1. 1T-TaSe2 (P-3m1, trigonal): rev-vdW-DF2 density 8.61 g/cm³, formation energy with respect to competing phases 20 meV atom⁻¹, DOS at E_F 0.52 per eV per atom; vs measured: density = 8.569 g/cm³ (1T)
2. Si2N2O (Cmc21), at 6 GPa: LDA mean atomic volume 11.1 Å3/atom; vs measured: Si2N2O (Cmc21) at ambient pressure: volume = 11.70 Å³/atom (diffraction)
3. NbSBr2 (C2): DD-r2SCANH with spin-orbit coupling calculated E_gap 1.98 eV
4. MnP-type CoP (100), t_film = 5.0 Å: PBEsol vacuum work function 5.25 eV
5. SbOI (P4/nmm, tetragonal): vdW-DF3-opt2 total magnetic moment per atom 0.00 μB/atom
6. HfNb3C4 (Pm-3m, cubic): PET-OMAD-S (machine-learned potential) polycrystalline shear modulus in the Voigt-Reuss-Hill approximation 152.2 GPa, E_Hill 383.1 GPa, maximum zone-centre vibrational frequency of the computational cell 632.4 cm^-1, ΔH_mix relative to HfC (Fm-3m) and NbC (Fm-3m) -18.29 meV atom⁻¹, Poisson's ratio (Voigt–Reuss–Hill average) 0.258, v_L (polycrystal) 7.091 km s⁻¹
7. MnUF6 (Fm-3m, cubic), gap: HSE06, wavelength: 589, thickness: 500: an independent-particle absorption spectrum (r2SCAN+U, shifted to HSE06's gap) V_d 45.5
8. MoO2(SeO3) (P2_1/m, monoclinic): HSE06 calculated minimum vertical gap between the valence and conduction bands 3.76 eV